Simulation summary

r²SCAN+rVV10 shifted to the HSE06 gap run on C36H30N4 (space group #2) finished: theoretical absorption onset relative to the band gap = 0.03 eV, direct optical absorption onset E_onset at 10 μm⁻¹ = 1.08 eV, photovoltaic efficiency limit of a 0.5 μm film from direct optical transitions = 19.8 %
r²SCAN run on Ta2FeAl3 intermetallic (space group #194) finished: maximum atomic magnetic moment μ_max = 2.19 μ_B, μ0M = 0.00 T, magnitude of the spin polarisation P at the Fermi energy = 0.00 %, lowest energy among non-FM spin configurations, referenced to FM = -46 meV per magnetic atom
vdW-DF-cx run on SnAsS3 (space group #12) (remark: doubtful) finished: hole effective mass mh* harmonically averaged over directions = 0.617 m0
LDA run on Hf2S4BrCl3 (space group P1) finished: me* = 2.42 m0
r²SCAN run on NaLiCr2N4 (space group I-4) finished: magnetization M = 0.25 μB/atom
r²SCAN run on scandium nitride Sc8N5 (space group #166) finished: mean Bader effective charge QB of Sc = 1.50 e, mean Bader effective charge QB of N = -2.00 e
r²SCAN run on TiCoAl2 intermetallic (space group #63) finished: theoretical electronic band gap = 0.00 eV
r²SCAN+rVV10 run on CoAl(110)/Y-terminated YB2(0001) interface finished: work of separation = 3.26 J/m², work of adhesion (lesser of the work of separation and twice the metal surface energy) = 3.26 J/m², equilibrium wetting angle θeq = 77 degrees, interfacial separation = 2.61 Å
r²SCAN run on La2S6O21 (space group P-1) finished: elastic constant C24 = -5.4 GPa, elastic constant C25 = -3.1 GPa, elastic constant C26 = -1.3 GPa, elastic constant C34 = -7.8 GPa, elastic constant C35 = -8.4 GPa, elastic constant C36 = -1.9 GPa
r²SCAN+U run on NaMoP2O7 (space group #14) finished: energy above the ground-state hull = 0.0 meV per atom, D_calc = 3.53 g/cc
r²SCAN run on Zr3Fe8Al (space group P3m1) finished: electric field gradient Vzz at Al = -0.17 ×10²¹ V/m², (Vxx − Vyy)/Vzz at the Al site = 0.00, modulus of the aluminum nuclear quadrupole coupling e²Qq/h = 0.611 MHz, highest ν_NQR(Al) = 0.183 MHz
r²SCAN run on zirconium osmium aluminum silicide Zr3Os3AlSi2 (space group #189), (11-21) surface plane finished: surface energy = 2.25 J/m²
r²SCAN+rVV10 run on NbOF3 (space group #39) finished: electron effective mass along [001] = 0.40 m0, electron mass parallel to the a-axis = 0.95 m0
r²SCAN run on WPt intermetallic (space group #51), fixed VPt cell (remark: doubtful: the average over energy may be far from the value at the Fermi level itself, and can even change the other way) finished: N(E) within ~0.2 eV of EF = 0.548 states/eV per atom
r²SCAN+SOC run on C4H5BrN2S (space group Pca21) finished: r2SCAN band gap with spin-orbit coupling = 2.29 eV
r²SCAN run on Ti3Ru2Pt (space group P4/mmm) finished: ε2 at 0.5 eV excluding the intraband (Drude) term = 60, ε2 at 0.75 eV excluding the intraband (Drude) term = 39, ε2 at 1 eV excluding the intraband (Drude) term = 30, ε2 at 1.25 eV excluding the intraband (Drude) term = 25, ε2 at 1.5 eV excluding the intraband (Drude) term = 22, ε2 at 2 eV excluding the intraband (Drude) term = 23
r²SCAN run on Mg4Au5Ge (space group P4/mmm) finished: mean Bader effective charge QB of Mg = 1.62 e, mean Bader effective charge QB of Au = -1.36 e, mean Bader effective charge QB of Ge = 0.28 e
r²SCAN run on SrGa2S4 (space group I422) finished: strontium phonon band centre = 95 cm⁻¹, gallium phonon band centre = 185 cm⁻¹, sulfur phonon band centre = 245 cm⁻¹
r²SCAN+rVV10 with HSE06 band edges run on Rb2PtC2(10-10) contacted by Zr5Te4(110) (remark: this method failed a lab check: a barrier's change between two metals on one substrate) finished: electron injection barrier = 0.81 eV, hole injection barrier = 0.68 eV
HSE06 run on Zr0.371Hf0.629S2 (space group #164), random substitutional alloy finished: M-point conduction band edge relative to the VBM = 1.90 eV, conduction band edge near k = (0, 0.29, 0.26) relative to the VBM = 2.11 eV
HSE06 run on alpha-ZnP2 finished: theoretical electronic band gap = 2.19 eV [measured: band gap 2.14 eV (300 K, indirect absorption edge)]
r²SCAN+rVV10 run on Pm-3m SrMg(111) on Pnma Cr3C(010) finished: work of separation = 2.59 J/m², minimum distance across the interface d_min = 2.55 Å, ΔΦ (SrMg relative to Cr3C) = -1.72 eV
r²SCAN+U run on AgFe(SO4)2 (space group #12) finished: elastic constant C46 = -11.3 GPa
r²SCAN run on V4MnSi3 (space group I4/mcm) finished: B0 = 188 GPa